Task: estimate the PBEsol result for hexagonal close-packed Y (+1.5% biaxial strain in the (0001) plane) (remark: doubtful).
Answer: 300 K lattice-scattering resistivity in the basal plane 65.95 micro-ohm cm
Experimentally, unstrained Y (P63/mmc) has a resistivity of 72.5 μΩ cm (in the basal plane, 295 K, handbook value).

Q: What does PBEsol give for intermetallic RuIr (P4/mmm)?
A: The 300 K lattice-scattering resistivity in the basal plane is 6.004 micro-ohm cm, the phonon-induced electrical resistivity in the c direction at 300 K is 5.977 micro-ohm cm, the electron-phonon interaction constant lambda is 0.496 and the electron MFP at 300 K is 7.168 nm.

Q: What does r2SCAN give for the hafnium tantalum carbide HfTaC₂ (P4/mmm) (1 + 1 superlattice)?
A: The 300 K lattice-scattering resistivity in the basal plane is 20.36 micro-ohm cm, the phonon-induced electrical resistivity in the c direction at 300 K is 14.90 micro-ohm cm, the electron-phonon interaction constant lambda is 0.676 and the electron MFP at 300 K is 5.988 nm.

Task: estimate the r2SCAN result for gamma-MoC (P6̄m2).
Answer: 300 K lattice-scattering resistivity in the basal plane 7.846 micro-ohm cm, phonon-induced electrical resistivity in the c direction at 300 K 10.09 micro-ohm cm, electron-phonon interaction constant lambda 0.182 and electron MFP at 300 K 22.63 nm
When MoC (hexagonal) is measured, the resistivity is 50 μΩ cm. When MoC (phase not stated) is measured, the electron–phonon coupling constant is 0.67.